DFT results

PbCa (P4/mmm, tetragonal), no spin by r²SCAN+rVV10 => calculated band gap 0.00 eV
SrAuSe2O6 (C2/c, monoclinic) by HSE06 hybrid DFT => calculated band gap 2.34 eV
TiPt5Sb (P4/mmm) by r2SCAN meta-GGA => calculated band gap 0.00 eV
PrSCl (P4/nmm, tetragonal), +3.6% shear strain between [110] and [001] by DFT (PBEsol) => calculated band gap 0.00 eV
Np3CdK4O12 (Im-3m, cubic) by HSE06 hybrid DFT => calculated band gap 3.43 eV
Sc6P2TeSe3 (C2/m, monoclinic) by r2SCAN meta-GGA => calculated band gap 0.00 eV
CuZnFe4O8 (R3m) by HSE06 hybrid DFT => calculated band gap 2.03 eV
α-PbO2-type titanium dioxide by HSE06 hybrid DFT => calculated band gap 4.19 eV; vs measured: TiO2 (Pbcn): band gap = 3.18 eV (powder, nanostructure, valence-loss EELS and UV-VIS diffuse reflectance)
MgAg2SrCl6 (R3, rhombohedral) by HSE06 hybrid DFT => calculated band gap 4.20 eV
WB6O12 (Pnnm, orthorhombic) by HSE06 hybrid DFT => calculated band gap 4.71 eV
W2MnMgO8 (P2, monoclinic), 1 + 1 superlattice by r2SCAN meta-GGA (remark: not the ground state) => calculated band gap 1.62 eV
LuGaTeO6 (P312) by r2SCAN meta-GGA => calculated band gap 3.87 eV
MoAl2Ac3O9 (P-3m1, trigonal) by r²SCAN+U => calculated band gap 2.64 eV
kesterite ZnAg2SiS4 by HSE06 hybrid DFT => calculated band gap 2.83 eV; vs measured: ZnAg2SiS4 (Pc): optical gap = 3.28 eV
LaClAt2 (R3m, rhombohedral), +1% biaxial strain in the (0001) plane by HSE06+D3 => calculated band gap 2.82 eV
IrNi3Ag6Al2 (P3m1) by TM => calculated band gap 0.00 eV
W3CrS8 (P-6m2, hexagonal) by r²SCAN+rVV10 => calculated band gap 0.00 eV
Cu2YSi2 (I4/mmm, tetragonal) by r2SCAN meta-GGA => calculated band gap 0.00 eV
Nb2TaSi2 (P4/mbm, tetragonal) by r2SCAN meta-GGA => calculated band gap 0.00 eV
Zn4TeSe2S (I-42m) by GW (G₀W₀@r²SCAN) => calculated band gap 2.65 eV
PdBa2H2S10O34 (P-1, triclinic) by HSE06 hybrid DFT => calculated band gap 3.83 eV
pyrite-type SiN2, +2.4% uniaxial strain along [001], other dimensions held by HSE12 => calculated band gap 7.14 eV
Ru3O3F8 (P4/mcc, tetragonal) by HSE06 hybrid DFT => calculated band gap 1.92 eV
Nb6Mg3O11 (P-3m1, trigonal), -0.75% biaxial strain in the (10-10) plane by GW (G₀W₀@r²SCAN) => calculated band gap 1.11 eV